Q: What does PBE+D3(BJ) give for beta-GaS [P63/mmc]?
A: The calculated smallest direct gap is 1.591 eV.
In experiments on it, the smallest direct gap is 2.92 eV (modulated reflectance at room temperature).